DFT results

Measurements on HgS (F-43m) at ambient pressure find a volume of 25.05 Å³/atom (diffraction). With DFT-PBEsol, we obtain for β-mercuric sulfide (under 1 GPa) a volume of 25.1 Å³/atom. Calculations on tantalum arsenide [P$\bar{6}$2m, #189] with DFT-r2SCAN yield a volume of 19.9 Å³/atom. Calculations on Hf2TiIr5B2 [P4/mbm] with DFT-PBE yield a volume of 14.1 Å³/atom. Calculations on RbSn2IBr4 [I4/mcm] with r2SCAN+rVV10 yield a volume of 34.5 Å³/atom. In experiments on LuH2 (Fm-3m), the volume is 10.62 Å³/atom (diffraction). With DFT-PBE, we obtain for cubic lutetium dihydride a volume of 10.5 Å³/atom. Calculations on V$_2$Zr$_3$As$_3$ [P4/nmm, #129] with r2SCAN+rVV10 yield a volume of 17.3 Å³/atom. Calculations on In$_4$Ir [I4/mmm, #139] with DFT-r2SCAN yield a volume of 24.5 Å³/atom. With DFT-PBE, we obtain for AlGa$_2$As$_3$ [Imm2, #44] a volume of 23.9 Å³/atom. Calculations on VNbRb$_2$O$_6$ [P2$_1$/m, #11] with DFT-r2SCAN yield a volume of 17.0 Å³/atom. With DFT-r2SCAN, we obtain for Cu4SiS4 [P21/c] a volume of 16.8 Å³/atom. Calculations on GeBrF [P2$_1$, #4] with r2SCAN+rVV10 yield a volume of 24.0 Å³/atom. With DFT-PBEsol, we obtain for Pd2CdZn [P4/mmm] a volume of 15.1 Å³/atom.